{"formula": "Lu2V2O7 (cubic, Fd-3m, Z = 8)", "source": "measured", "unit-cell volume": "977.1 Å³, or 11.10 Å³ per atom"}
{"formula": "NaVCdO4 (Cmcm, 28 atoms per cell, diffraction)", "source": "measured", "unit-cell volume": "369.2 Å³, or 13.19 Å³ per atom"}